Within r2SCAN meta-GGA, Y<sub>2</sub>SrF<sub>8</sub> (C2/m, no. 12) (uniaxial strain ε = -0.5% along [001]) is found to have a volume per atom of 13.2 Å³/atom.

t-Se was studied in r²SCAN+rVV10, where its volume per atom equals 27.0 Å³/atom. In experiments on it, the volume is 27.10 Å³/atom (diffraction).

Cu<sub>12</sub>Pt<sub>3</sub>Ni (P4/mmm, no. 123) was studied in r2SCAN meta-GGA, where its volume per atom equals 12.2 Å³/atom.

BeGe (P2<sub>1</sub>3, no. 198) was studied in r2SCAN meta-GGA, where its volume per atom equals 13.5 Å³/atom.

Al<sub>3</sub>CoY<sub>3</sub>Ge<sub>2</sub> (P-62m, no. 189) was studied in r2SCAN meta-GGA, where its volume per atom equals 19.1 Å³/atom.

Within rVV10, C<sub>10</sub>H<sub>8</sub>N<sub>2</sub>O<sub>2</sub>S (P-1, no. 2) is found to have a volume per atom of 10.2 Å³/atom. In experiments on it, the volume is 10.55 Å³/atom (100 K, diffraction).

skutterudite Rh<sub>2</sub>Ge<sub>3</sub>S<sub>3</sub> was studied in r2SCAN meta-GGA, where its volume per atom equals 18.0 Å³/atom.

Within DFT (PBEsol), VPd2Pt2 (P4/m) (1 + 1 superlattice) is found to have a volume per atom of 14.3 Å³/atom.

Within r2SCAN meta-GGA, ThCr2Si2-type Ni<sub>2</sub>LaAs<sub>2</sub> is found to have a volume per atom of 17.4 Å³/atom.

Within r2SCAN meta-GGA, Hg<sub>8</sub>SeTe<sub>7</sub> (Pmm2, no. 25) (+2.4% (001) biaxial strain) is found to have a volume per atom of 35.2 Å³/atom.

Pt<sub>7</sub>CoSi<sub>2</sub> (I4/mmm, no. 139) was studied in SCAN (remark: doubtful: the cell isn't fully relaxed), where its volume per atom equals 14.6 Å³/atom.

Sn<sub>2</sub>Te<sub>3</sub> (R-3m, no. 166) (+1.2% (0001) biaxial strain) was studied in DFT-LDA, where its volume per atom equals 30.5 Å³/atom.